Simulation summary

Sc2NiCuGa4 (space group Amm2)
functional: r2SCAN
atomic volume: 15.5 Å³ per atom

Ca2Au3Sn (space group Pmm2)
functional: r2SCAN
atomic volume: 23.3 Å³ per atom

MgSc2Ti (space group Cmmm)
functional: HISS+SOC
atomic volume: 22.3 Å³ per atom

platinum digermanide (space group Pnnm), under uniaxial strain of +1.2% in the [001] direction
functional: HSE12
atomic volume: 17.5 Å³ per atom
lab value: unstrained PtGe2 (Pnnm): volume = 17.39 Å³/atom (diffraction)

Rb2LaZn3F12 (space group R-3m)
functional: r2SCAN
atomic volume: 15.1 Å³ per atom

Na6Ta3Cl13 (space group Fm-3m)
functional: r2SCAN
atomic volume: 26.7 Å³ per atom

In2Ti2O7 (space group Fd-3m)
functional: r²SCANh
atomic volume: 11.1 Å³ per atom

Pd6InSb (space group I4/mmm)
functional: PBEsol
atomic volume: 15.9 Å³ per atom

defect stannite HgIn2Te4
functional: r²SCAN+rVV10, at 300 K with vibrations
atomic volume: 35.3 Å³ per atom
lab value: HgIn2Te4 (I-4): volume = 33.81 Å³/atom (diffraction)

Y2Co3RuP4 (space group C222)
functional: PET-OMat-S (machine-learned potential)
atomic volume: 14.3 Å³ per atom

Ba3Mg2Al7 (space group R-3m)
functional: r2SCAN
atomic volume: 24.9 Å³ per atom

vanadium disilicide (space group I4/mmm)
functional: HSE06
atomic volume: 12.4 Å³ per atom
lab value: VSi2 (P6422): volume = 12.82 Å³/atom (diffraction)

Sn3ZnSe4 (space group Amm2)
functional: PET-OMat-S (machine-learned potential)
atomic volume: 27.5 Å³ per atom

C24H15F6O8NS8 (space group P-1)
functional: rVV10
atomic volume: 10.5 Å³ per atom

TaNbW2 (space group Fm-3m)
functional: r2SCAN
atomic volume: 16.8 Å³ per atom

Y3AlN (space group Pm-3m)
functional: MACE-MPA-0 (machine-learned potential)
atomic volume: 21.9 Å³ per atom

SrNiTeO6 (space group P312)
functional: r²SCAN+rVV10
atomic volume: 13.0 Å³ per atom

AgPN2 (space group I-42d)
functional: HSE06
atomic volume: 10.9 Å³ per atom

K2LiMnP2 (space group Ibam)
functional: r2SCAN
atomic volume: 23.2 Å³ per atom

Bi2S2Se (space group Immm)
functional: PBEsol
atomic volume: 29.4 Å³ per atom

Ti2FeNi13Zn8Ga2Al4 (space group Amm2)
functional: r2SCAN
atomic volume: 12.0 Å³ per atom

MoInO4 (space group Cmmm)
functional: LDA
atomic volume: 11.7 Å³ per atom

1T-niobium disulfide, under uniaxial strain of +1% in the [11-20] direction
functional: r²SCAN+D3(BJ)
atomic volume: 19.3 Å³ per atom

cubic antiperovskite Ba3SnO
functional: PBEsol
atomic volume: 31.3 Å³ per atom
lab value: volume = 32.34 Å³/atom (diffraction)